Simulation summary

Crystal  Symmetry  Case  experimental value  Theory  Remark  Result
VRhPd  I4mm  -  -  r²SCAN  -  mean Bader basin volume (V) 9.6 Å³; mean Bader basin volume (Rh) 16.1 Å³; mean Bader basin volume (Pd) 16.5 Å³
Hf2MnZn  P4/mmm  -  -  r²SCAN  -  unscreened plasma energy of free electrons 3.66 eV; least unscreened plasma energy over polarisations 3.30 eV; lowest plasmon 15.77 eV; sunlight absorbed by an opaque piece 50 %; daylight through a 10 nm film 21 %; width of hyperbolic range 0.00 eV
NiIr3B3  R-3  -  -  r²SCAN  -  mean Bader basin volume (Ni) 9.0 Å³; mean Bader basin volume (Ir) 16.3 Å³; mean Bader basin volume (B) 6.3 Å³
NaBeAs  P63/mmc  hole-type charge carriers  -  HSE06 + spin-orbit coupling  -  highest power factor over relaxation time (300 K) 8.9 ×10¹⁰ W/(m K² s); highest power factor over relaxation time (600 K) 32 ×10¹⁰ W/(m K² s); highest power factor over relaxation time (900 K) 69 ×10¹⁰ W/(m K² s)
sulvanite Cu3NbTe4  P-43m  -  -  GW (G0W0 from r2SCAN)  -  calculated least direct gap 1.96 eV; quasiparticle weight at valence top 0.74; quasiparticle weight at conduction bottom 0.74; calculated band gap with spin-orbit coupling 1.43 eV; calculated least direct gap with spin-orbit coupling 1.96 eV
ML MoS2 in contact with Cu(111)  -  -  -  r2SCAN+rVV10  -  unrelaxed work of separation 1.03 J/m²; spacing 2.31 Å; work function of the contact 4.92 eV; change of vacuum level on adding the sheet -0.204 eV
UCr6P4  P-6m2  -  -  r²SCAN  -  largest spin moment within a sphere 2.44 μB
orthorhombic magnesium germanium nitride(120) surface  Pna21  -  -  PBEsol  -  surface energy 1.86 J/m²
beta-LiAl  Fd-3m  -  -  r²SCAN  -  mean Bader charge (Li) 0.85 e; mean Bader charge (Al) -0.85 e
α-CaF2(111)/monoclinic MgGeO3(11-1)  -  -  -  r2SCAN+rVV10  -  work of separation 0.899 J/m²; shortest distance across 1.97 Å; interface dipole -0.629 eV
Ru2ZrIn  P4/mmm  -  -  r²SCAN  -  mean Bader basin volume (Ru) 19.2 Å³; mean Bader basin volume (Zr) 12.7 Å³; mean Bader basin volume (In) 15.7 Å³
amorphous Ta–Hf–O (25.3 at.% Ta, 3.8 at.% Hf and 70.9 at.% O)  -  -  -  r²SCAN  a learned potential made the glass  static dielectric constant 19.162
SrBi0.5Sb1.5O6  P-31m  random solid solution  -  r²SCAN  -  volume 14.9 Å³ per atom
Ag2HgGeTe2S2  C2  (010) surface  -  r²SCAN  may be polar  surface energy 0.29 J/m²
Sc3N  R-3  -  -  r²SCAN  -  net magnetic moment 0.00 μB per atom
SrPtAs  P-6m2  -  -  r²SCAN  -  states at the Fermi level 0.48 per eV per atom
cubic cadmium telluride  -  -  volume = 34.01 Å³/atom (diffraction)  r2SCAN+rVV10, at 300 K with vibrations  -  volume at 300 K with vibrations by r2SCAN 34.81 Å³ per atom
BaSbTe3  P212121  -  -  r2SCAN + spin-orbit coupling  -  valence spin splitting 33 meV; conduction spin splitting 25 meV
Cr3PtP4  Pm  -  -  r²SCAN  -  net magnetic moment 0.46 μB per atom
Ca2Ir2Ge2C  C2/m  -  -  r²SCAN  -  elastic constant (C46) 3.5 GPa
C14 Laves phase CaCd2  -  -  -  r²SCAN  -  net magnetic moment 0.00 μB per atom
V3Cr  Fm-3m  on the lattice of V3Mo  -  r2SCAN-L  -  calculated band gap 0.00 eV
Ti2Rh  I4/mmm  -  -  LDA  -  density of states within about 0.4 eV of the Fermi level 0.677 states/eV per atom
Sc2Ta3C4  C2/m  -  -  r²SCAN  -  elastic constant (C11) 422 GPa; elastic constant (C12) 119 GPa; elastic constant (C13) 116 GPa; elastic constant (C22) 478 GPa; elastic constant (C23) 94.0 GPa; elastic constant (C33) 376 GPa